Simulation summary

Within PET-MAD-S 1.6 (machine-learned potential), PbSnS3 in Cmcm, #63 (remark: without LO-TO splitting) is found to have a highest zone-center phonon of 325 cm⁻¹.
CaZn2 in Imma, #74 was studied in B3LYP, where its isotropic shear modulus equals 21.8 GPa, its isotropic Young's modulus equals 55.2 GPa, its isotropic Poisson's ratio equals 0.266, its elastic constant C11 equals 102 GPa, its elastic constant C12 equals 8.5 GPa and its elastic constant C13 equals 23.2 GPa.
Co3ZnIn2 in P4/mmm, #123 was studied in r2SCAN, where its interband ε2 (3 eV) equals 13 and its interband ε2 (5 eV) equals 12.
A neutral Ru vacancy in LaRu2Al2B in P4/mmm, #123 (Ru-rich conditions) was studied in r2SCAN, where its unrelaxed formation energy equals 3.44 eV and its change of net moment equals 0.0 μB.
Co(VO)2(PO4)2 in P21/c was studied in r2SCAN+U, where its energy above hull equals 0.0 meV/atom and its density equals 3.75 g/cm³.
Within r2SCAN with HSE06 band edges, O vacancy in Y2Mo4O15 in P21/c (site 4e at 0.28 0.65 0.08, in the growth that favours it most) (remark: further charges may be stable) is found to have a formation energy with Fermi level at valence band top (charge +2) of -4.57 eV and a formation energy with Fermi level at valence band top (charge +1) of -1.72 eV.
Within r2SCAN, V6MoFe in Cmmm, #65 is found to have a formation energy of -0.1 eV per atom.
HfSnS2 in R-3m was studied in r2SCAN, where its mean Bader basin volume (Hf) equals 12.3 Å³, its mean Bader basin volume (Sn) equals 31.7 Å³ and its mean Bader basin volume (S) equals 25.5 Å³.
Hf6AlN in R-3, #148 was studied in r2SCAN, where its interband ε2 (0.5 eV) equals 50, its interband ε2 (0.75 eV) equals 45, its interband ε2 (1 eV) equals 33, its interband ε2 (1.25 eV) equals 25, its interband ε2 (1.5 eV) equals 25 and its interband ε2 (2 eV) equals 19.
KPdNpTe3 in P21/m, #11 was studied in HSE06, where its calculated band gap equals 0.0 eV.
Within r2SCAN, Pd6Pt2Al in P42/mnm, #136 is found to have a colour CIELAB (L*) of 86, a colour CIELAB (a*) of 1, a colour CIELAB (b*) of 4 and a colour CIELAB (C*) of 5.
Within r2SCAN, hcp Hf is found to have a bulk modulus of 111 GPa. Experiment gives it a bulk modulus of 112.9 GPa (hcp (alpha), high-pressure XRD).
MgCdSnSeS2 in Cm was studied in PBEsol (remark: doubtful), where its mean electronic relative permittivity equals 12.43 and its long-wavelength refractive index (mean over directions) equals 3.525.
Within r2SCAN+U, Pu2BrCl4 in R-3m, #166 is found to have a states at the Fermi level per eV per atom of its element (Pu 6d) of 0.026, a states at the Fermi level per eV per atom of its element (Pu 5f) of 3.97, a states at the Fermi level per eV per atom of its element (Br 4p) of 0.042 and a states at the Fermi level per eV per atom of its element (Cl 3p) of 0.030.
Ni3TiSb2(PO4)6 in R3, #146 was studied in HSE06, where its sizes of the largest moments within atomic spheres (Ni) equals 1.74 μB.
TaVB4 in Immm, #71 was studied in r2SCAN, where its nearest neighbours (B–B) equals 1.76 Å, its nearest neighbours (Ta–B) equals 2.37 Å and its nearest neighbours (V–B) equals 2.37 Å.
Within r2SCAN+U, Ba2CuMo2F14 in C2/c, #15 is found to have a hole mass (at 11° from the normal to the bc plane) of 48 m_e.
Within r2SCAN, TiNbVW in F-43m (+0.75% biaxial strain in the (001) plane) is found to have a lowest optical phonon at the zone centre (negative if imaginary) of 159.3 cm⁻¹.
Within HSE06, In2PAs in R3m, #160 (under biaxial strain of +1% in the (0001) plane) is found to have a calculated band gap of 0.7 eV.
Within r2SCAN, RbAgBr2 in P4/nmm, #129 (constrained to the CsAgBr2 lattice) is found to have a lowest optical phonon at the zone centre (negative if imaginary) of 24.11 cm⁻¹, a mean electronic relative permittivity of 3.098, a long-wavelength refractive index (mean over directions) of 1.760 and a birefringence (extraordinary less ordinary index) of -0.064.
Within r2SCAN, CeSF in P4/nmm, #129 is found to have a site moments (Ce) of 0.96 μB.
Zn2ScSbO6 in R3, #146 was studied in HSE06, where its calculated least direct gap equals 4.59 eV.
Within HSE06+SOC, CB electrons in AuAsSe in Pca21, #29 is found to have a highest power factor over relaxation time (with a coefficient of at least 100 microvolt per K, 600 K) of 14 ×10¹⁰ W/(m K² s).
The vacancy–H complex (V_In–H_i) in InGaZnO4 in P2/m, #10 (ordered mixed crystal) was studied in HSE06 (remark: the host may rearrange around v_In–H_i(+1); the host may rearrange around v_In(0)), where its binding energy (positive if they attract) (v_In(0) + H_i(+1) → v_In–H_i(+1)) equals 1.64 eV.